DFT results

Within PBEsol, monoclinic HfO$_{2}$ (P2$_{1}$/c, no. 14) is found to have a Voigt–Reuss–Hill shear modulus of 104.8 GPa, an isotropic Young's modulus in the Voigt–Reuss–Hill (VRH) scheme of 268.2 GPa, a v$_{t}$ (polycrystal) of 3.186 km/s and a Debye temperature Θ$_{D}$ from the average sound velocity of 471.1 K. When HfO2 (P21/c) is measured, the shear modulus is 109.2 GPa (powder, sonic resonance at room temperature), the Young's modulus is 240 GPa (monoclinic, 298 K) and the Debye temperature is 484 K (polycrystal, from elastic constants, from sonic-resonance elastic moduli).
Within GW (G0W0 from PBE), rock-salt RbF is found to have a computed band-gap energy of 9.0 eV. When RbF (Fm-3m) is measured, the band gap is 10.3 eV (rock salt, mostly low-temperature values).
AlCsI$_{4}$ (I4$_{1}$/a, no. 88) was studied in HSE06, where its computed E$_{g}$^dir equals 4.21 eV.
GeSiN$_{2}$O (Cm, no. 8) (uniaxial strain ε = +3% along [010]) was studied in MACE-MPA-0 (machine-learned potential), where its strain-induced change in total energy equals 8.077 meV/atom and its applied uniaxial stress (σ > 0 for tension) equals 6.717 GPa.